Simulation summary

Compound; Symmetry; Case; Functional; Result; experiment
C6H17AsN2O5; P-1; -; r2SCAN+rVV10; volume 8.0 Å³/atom; volume = 8.40 Å³/atom (120 K, diffraction)
EuNpO4; C2/c; -; r2SCAN; volume 13.5 Å³/atom; -
Ba3Sr2Mg2Au4; P-3m1; -; r2SCAN+rVV10; "states at the Fermi level per eV per atom of its element (Ba 5d) 0.84; states at the Fermi level per eV per atom of its element (Sr 4d) 0.52; states at the Fermi level per eV per atom of its element (Au 5d) 0.031"; -
Mg2InSbN4; Pmn21; at 300 K; r2SCAN; "lattice thermal conductivity (a) 61 W/(m K); lattice thermal conductivity (b) 37 W/(m K); lattice thermal conductivity (c) 48 W/(m K)"; -